Simulation summary

Na2CaSnSTe3 (Cm)
functional: PBEsol
density: 3.554 g/cm³
mean distance to the nearest neighbour: 2.651 Å
lattice constant a: 9.031 Å
lattice constant b: 9.495 Å
lattice constant c: 7.873 Å
β of the conventional cell: 120.9 °

Ti3TaC2N2 (P3m1, no. 156)
functional: PET-OMAD-S (machine-learned potential)
lowest optical phonon at the zone centre (negative if imaginary): 103.6 cm⁻¹

B2AsP (P-4m2, no. 115), H interstitial (H_i)
functional: r2SCAN with HSE06 band edges
zero phonon line (electron capture at charge +1): 1.14 eV
relaxation energy (electron capture at charge +1): 0.25 eV
mean phonon energy (electron capture at charge +1): 123 meV
lower bound on the Huang Rhys factor (electron capture at charge +1): 2.0
classical barrier to nonradiative capture (electron capture at charge +1): 0.79 eV
emission peak if radiative (electron capture at charge +1): 0.89 eV

glassy HfO2, holes trapped by the film itself
functional: HSE06
remark: this method failed its lab check; a learned potential made the glass
standard deviation over sites of the transition level above valence band (+2/+1): 0.43 eV
standard deviation over sites of the transition level above valence band (+1/0): 0.14 eV
standard deviation over sites of the transition level above valence band (+2/0): 0.25 eV

NiTeO4 (P2_1/c, no. 14), start: HSE06
functional: spin-polarised G0W0@HSE06 (with r2SCAN+U's spin-orbit coupling added)
band gap by G0W0 from HSE06 with spin-orbit coupling: 3.33 eV
splitting of the conduction edge between the spins by G0W0 from HSE06 with spin-orbit coupling: 0.00 eV
margin from the conduction edge up to the lowest empty d level by G0W0 from HSE06 with spin-orbit coupling: 2.78 eV

TaNbBi2P2 (Pm)
functional: PBEsol
mean distance from the Bi site to its first shell of neighbours: 3.224 Å

PdBa8O2 (C2/m, no. 12)
functional: r2SCAN+rVV10
shear modulus: 5.3 GPa
Young's modulus: 13.5 GPa
Poisson ratio: 0.28
density: 3.78 g/cm³
hydrostatic bulk modulus: 10.2 GPa
universal anisotropy index: 1.7

MgAgAl3 (P21/m)
functional: r2SCAN
mean Bader charge (Mg): 1.56 e
mean Bader charge (Ag): -2.01 e
mean Bader charge (Al): 0.15 e

rhombohedral Bi2Te2S(0001) on a rhombohedral RbLaS2(0001) substrate
functional: r2SCAN+rVV10
work of separation: 0.22 J/m²
shortest distance across: 3.82 Å

NiVTi (P4/nmm, no. 129)
functional: r2SCAN
states at the Fermi level per eV per atom of its element (Ti 3d): 0.74
states at the Fermi level per eV per atom of its element (V 3d): 0.98
states at the Fermi level per eV per atom of its element (Ni 3d): 0.36

CoTiO3 (R-3)
functional: optB86b-vdW
remark: without LO-TO splitting
highest zone-center phonon frequency: 646 cm-1
experiment: highest zone-centre phonon 693 cm⁻¹ (ilmenite, single crystal, 300 K, polarized Raman scattering)

Ga4ZnSr5 (P4/mmm, no. 123)
functional: r2SCAN
nearest neighbours (Sr–Ga): 3.35 Å
nearest neighbours (Sr–Zn): 3.38 Å

Sc2W3O12 (scandium tungstate) (Pbcn, no. 60), O monovacancy (VO), 8d site (0.24, 0.32, 0.49)
functional: r2SCAN with HSE06 band edges
zero phonon line (hole capture at charge +1): 3.56 eV
relaxation energy (hole capture at charge +1): 1.58 eV
mean phonon energy (hole capture at charge +1): 71 meV
classical barrier to nonradiative capture (hole capture at charge +1): 0.61 eV
emission peak if radiative (hole capture at charge +1): 1.97 eV
emission width at 300 K (hole capture at charge +1): 0.84 eV

Cu2CeTl2S4 (C2/m, no. 12)
functional: r2SCAN
nearest neighbours (Cu–S): 2.31 Å
nearest neighbours (Ce–S): 2.74 Å
nearest neighbours (Tl–S): 3.18 Å

GaAg2BSe4 (I-4, no. 82), Si-for-Ga substitution (SiGa)
functional: r2SCAN with HSE06 band edges
transition level above valence band (+1/-1): 1.61 eV
transition level below conduction band (+1/-1): 0.32 eV

Fe2NdBaO5 (Pmma, no. 51)
functional: r2SCAN+U
elastic constant (C11): 224 GPa
elastic constant (C12): 152 GPa
elastic constant (C13): 69.1 GPa
elastic constant (C22): 243 GPa
elastic constant (C23): 71.5 GPa
elastic constant (C33): 199 GPa

Y2Mo3O12 (yttrium molybdate) (P-42_1m, no. 113)
functional: r2SCAN
refractive indices for light polarised (across c): 1.780
refractive indices for light polarised (along c): 1.827
experiment: refractive index 2.043 (tetragonal, at 533 nm, along c), refractive index 2.031 (tetragonal, at 570 nm, along c)

RhSrTeO6 (P-31c, no. 163), (10-12) surface plane, terminated by 4 O, with RhTe beneath, from the bulk band edges
functional: HSE06
surface ionization energy: 6.3 eV

PtMo2Ti3 (Cmmm, no. 65)
functional: r2SCAN
mean Bader basin volume (Ti): 10.0 Å³
mean Bader basin volume (Mo): 20.0 Å³
mean Bader basin volume (Pt): 23.2 Å³

TlCuPtMg (F-43m, no. 216)
functional: r2SCAN
formation energy: -0.2 eV/atom

CsK2HoP2O8 (P-3m1, no. 164), K on the Ho site (KHo)
functional: r2SCAN with HSE06 band edges
remark: further charges may be stable
emission width at 300 K (electron capture at charge -1): 0.88 eV

Ra2H2S (P-3m1)
functional: r2SCAN+rVV10
volume: 28 Å³/atom

In2Te5 (diindium pentatelluride) (I4/m, no. 87)
functional: r2SCAN with spin–orbit coupling
remark: The undoped crystal's own electrons and holes change the coefficient by 10 μV/K or more up to 10¹⁸ per cm³ at 900 K, and the second set's often at heavier doping and lower temperature too. Those values hang on the gap, and on giving electrons and holes the same relaxation time. r2SCAN usually makes a gap too narrow. HSE06 gives these bands a gap of 1.45 eV
undoped conductivity over relaxation time (600 K): 0.00021 ×10¹⁸ per Ω m s
undoped conductivity over relaxation time (900 K): 0.017 ×10¹⁸ per Ω m s

InAuZr4C2 (P-6m2, no. 187)
functional: r2SCAN
magnetisation: 0.056 T
spin polarisation at Fermi level: 16 %